DFT-r2SCAN predicts that monoclinic Sc4CP [#15] has a ρ × λ (worst axis) of 60.8 ×10⁻¹⁶ Ω m² and a degree of spin polarization of the current of 32 %. r²SCAN+rVV10 predicts that FrIn3I8 [P-3m1] has an average volume of francium atoms by Bader partitioning of 49.1 Å³, an average volume of indium atoms by Bader partitioning of 24.9 Å³ and an average volume of iodine atoms by Bader partitioning of 56.9 Å³. DFT-r2SCAN gives orthorhombic La4P3O4 [#38] a La 5d contribution to N(E_F) in states per eV per La atom of 0.034, a La 4f contribution to N(E_F) in states per eV per La atom of 0.010, a P 3p contribution to N(E_F) in states per eV per P atom of 0.17 and an O 2p contribution to N(E_F) in states per eV per O atom of 0.006. r²SCAN+rVV10 predicts that rhombohedral KRhTe2 [#166] has a CBM effective mass of 0.28 m₀. vdW-DF-C09 gives tetragonal LiAgCrO4 [#82] a CBM effective mass of 1.91 m₀. r²SCAN+rVV10 predicts that C16H30N2O4 [C2] has a formation energy of -0.32 eV per atom. Experiment gives unstrained HfGeO4 (I41/a) a volume of 10.34 Å³/atom (diffraction). MACE-MPA-0 (machine-learned potential) gives orthorhombic HfGeO4 [#65] (ε_biax = +1% in the (001) plane) a cell volume per atom of 11.3 A^3/atom. DFT-r2SCAN predicts that orthorhombic FeCo5 [#65] has a wavelength of the reflectance dip of 620 nm and a reflectivity at the dip wavelength of 47 %. DFT-PBEsol gives Sc2TiIn [P4/mmm] a density of states within about 0.2 eV of the Fermi energy of 1.167 states/eV per atom, a ⟨v_F⟩ of 2.766 10⁵ m/s, a polycrystalline shear modulus in the Voigt-Reuss-Hill approximation of 39.87 GPa, an E_VRH of 102.5 GPa, a C11 of 132.4 GPa and a C12 of 31.20 GPa. DFT-r2SCAN predicts that orthorhombic Ba5(BO3)3Cl [#20] has a CBM effective mass of 0.70 m₀. DFT-r2SCAN gives orthorhombic Ca2Pt4Sn3 [#64] an interband part of Im ε(ω) at a photon energy of 0.5 eV of 95, an interband part of Im ε(ω) at a photon energy of 0.75 eV of 53, an interband part of Im ε(ω) at a photon energy of 1 eV of 37, an interband part of Im ε(ω) at a photon energy of 1.25 eV of 25, an interband part of Im ε(ω) at a photon energy of 1.5 eV of 18 and an interband part of Im ε(ω) at a photon energy of 2 eV of 12. r²SCAN with spin–orbit coupling gives triclinic ZnGa3ON3 [#1] an intrinsic carrier density at 900 K of 1.8e+15 cm⁻³.